First-principles data

Task: estimate the PET-OMAD-S (machine-learned potential) result for SrAlSiH (No. 156) (remark: without LO-TO splitting).
Answer: highest-frequency Γ mode without LO–TO splitting 1179 cm^-1

Task: estimate the PBEsol result for O3-NaScO2 (R-3m) (at 2 GPa) (remark: doubtful; without LO-TO splitting).
Answer: highest-frequency Γ mode without LO–TO splitting 538 cm^-1

Task: estimate the PET-MAD-S 1.6 (machine-learned potential) result for InAuAgSn (No. 156) (remark: without LO-TO splitting).
Answer: highest-frequency Γ mode without LO–TO splitting 170 cm^-1

Task: estimate the PBEsol result for CdSnS2 (No. 160) (lattice fixed to that of CdZnS2) (remark: without LO-TO splitting).
Answer: highest-frequency Γ mode without LO–TO splitting 283 cm^-1

Task: estimate the r2SCAN+D4 result for FeOCl-type zirconium chloronitride (remark: without LO-TO splitting).
Answer: highest-frequency Γ mode without LO–TO splitting 659 cm^-1
When ZrNCl (R-3m) is measured, the highest zone-centre phonon is 601 cm⁻¹ (Raman scattering).

Q: What does r2SCAN give for BaScGeH (No. 187) (remark: without LO-TO splitting)?
A: The highest-frequency Γ mode without LO–TO splitting is 795 cm^-1.

Q: What does rigid-ion Morse (force field) give for rutile germanium(IV) oxide (biaxial ε∥ = -3.6%, (001) plane) (remark: without LO-TO splitting)?
A: The highest-frequency Γ mode without LO–TO splitting is 1061 cm^-1.
Experimentally, unstrained GeO2 (rutile-type, P42/mnm) has a highest zone-centre phonon of 873 cm⁻¹ (300 K, micro-Raman spectroscopy).

Q: What does r2SCAN give for LaIn3 (No. 221) (remark: without LO-TO splitting)?
A: The highest-frequency Γ mode without LO–TO splitting is 142 cm^-1.

Q: What does PET-OMAD-S (machine-learned potential) give for L12 YPt3 (Pm-3m) (remark: without LO-TO splitting)?
A: The highest-frequency Γ mode without LO–TO splitting is 200 cm^-1.

Task: estimate the PBEsol result for KLaO2 (R-3m) (remark: without LO-TO splitting).
Answer: highest-frequency Γ mode without LO–TO splitting 413 cm^-1

Q: What does r2SCAN+rVV10 give for Ca2H2(CN2) (No. 164) (remark: without LO-TO splitting)?
A: The highest-frequency Γ mode without LO–TO splitting is 2133 cm^-1.

Q: What does PET-MAD-S 1.6 (machine-learned potential) give for magnesium germanium nitride (No. 160) (remark: without LO-TO splitting)?
A: The highest-frequency Γ mode without LO–TO splitting is 854 cm^-1.

Task: estimate the PBEsol result for full-Heusler LiIrGa2 (at 3 gigapascals) (remark: without LO-TO splitting).
Answer: highest-frequency Γ mode without LO–TO splitting 395 cm^-1

Q: What does PBEsol give for cubic Laves phase Au2Pb (remark: without LO-TO splitting)?
A: The highest-frequency Γ mode without LO–TO splitting is 185 cm^-1.

Task: estimate the PBEsol result for IrCuIn2 (No. 123) (remark: without LO-TO splitting).
Answer: highest-frequency Γ mode without LO–TO splitting 200 cm^-1

Q: What does PBEsol give for hcp rhenium (remark: without LO-TO splitting)?
A: The highest-frequency Γ mode without LO–TO splitting is 117 cm^-1.

Q: What does PET-OMAD-S (machine-learned potential) give for rock-salt YSe (Fm-3m) (remark: without LO-TO splitting)?
A: The highest-frequency Γ mode without LO–TO splitting is 208 cm^-1.

Task: estimate the Stillinger-Weber (force field) result for zincblende cadmium(II) telluride (No. 216) (biaxial ε∥ = +1%, (001) plane) (remark: without LO-TO splitting).
Answer: highest-frequency Γ mode without LO–TO splitting 169 cm^-1
Experiment gives unstrained CdTe (F-43m) a highest zone-centre phonon of 141 cm⁻¹ (Raman scattering).

Q: What does SevenNet-0 (machine-learned potential) give for beta-elemental tin (remark: without LO-TO splitting)?
A: The highest-frequency Γ mode without LO–TO splitting is 87 cm^-1.
As measured, Sn (I41/amd) has a highest zone-centre phonon of 125.1 cm⁻¹ (beta-Sn, body-centred tetragonal, 300 K, Raman scattering).

Task: estimate the r2SCAN result for rocksalt calcium monosulfide (remark: without LO-TO splitting).
Answer: highest-frequency Γ mode without LO–TO splitting 226 cm^-1
Measurements on it find a highest zone-centre phonon of 232 cm⁻¹ (infrared spectroscopy).

Task: estimate the LDA result for Cs2UZrO6 (No. 225) (remark: without LO-TO splitting).
Answer: highest-frequency Γ mode without LO–TO splitting 757 cm^-1

Task: estimate the PET-MAD-S 1.6 (machine-learned potential) result for Zr2RuB (No. 194) (remark: without LO-TO splitting).
Answer: highest-frequency Γ mode without LO–TO splitting 562 cm^-1

Task: estimate the r2SCAN result for NiIr3 (P4/mmm) (remark: without LO-TO splitting).
Answer: highest-frequency Γ mode without LO–TO splitting 252 cm^-1

Task: estimate the r2SCAN result for CaMgTi2O6 (R3) (remark: without LO-TO splitting).
Answer: highest-frequency Γ mode without LO–TO splitting 814 cm^-1

Task: estimate the PBEsol result for PbZn2S2Se (No. 119) (remark: without LO-TO splitting).
Answer: highest-frequency Γ mode without LO–TO splitting 288 cm^-1

Task: estimate the r2SCAN+rVV10 result for Cs2PdI6 (No. 139) (remark: without LO-TO splitting).
Answer: highest-frequency Γ mode without LO–TO splitting 208 cm^-1

Q: What does PBE+D3 give for cubic BAs (F-43m) (+1.2% uniaxial strain along [111]) (remark: without LO-TO splitting)?
A: The highest-frequency Γ mode without LO–TO splitting is 691 cm^-1.
Experiment gives unstrained BAs (zinc blende, F-43m) a highest zone-centre phonon of 697.7 cm⁻¹ (single crystal, Raman spectroscopy).

Q: What does PET-OMAD-S (machine-learned potential) give for ordered Hg0.5Zn0.5S0.5Se0.5 (No. 160) (remark: without LO-TO splitting)?
A: The highest-frequency Γ mode without LO–TO splitting is 270 cm^-1.

Q: What does PBEsol give for L12 TaCo3 (remark: without LO-TO splitting)?
A: The highest-frequency Γ mode without LO–TO splitting is 266 cm^-1.

Task: estimate the PBEsol result for PdAuSn (No. 139) (remark: without LO-TO splitting).
Answer: highest-frequency Γ mode without LO–TO splitting 170 cm^-1

Q: What does r2SCAN give for BiPaO4 (No. 59) (remark: without LO-TO splitting)?
A: The highest-frequency Γ mode without LO–TO splitting is 627 cm^-1.

Task: estimate the r2SCAN+rVV10 result for TlCuThTe3 (No. 63) (remark: without LO-TO splitting).
Answer: highest-frequency Γ mode without LO–TO splitting 158 cm^-1